Measurements on MgTe (F-43m) find a band gap of 3.5 eV (quoted in the Experimental column of Table 1). Measurements on MgTe (phase not stated) find a band gap of 3.6 eV. With QSGW with the vertex, we obtain for B1 magnesium telluride a bandgap Eg (QSGW + vertex) of 1.67 eV and a vertex-corrected QSGW direct band gap of 3.50 eV.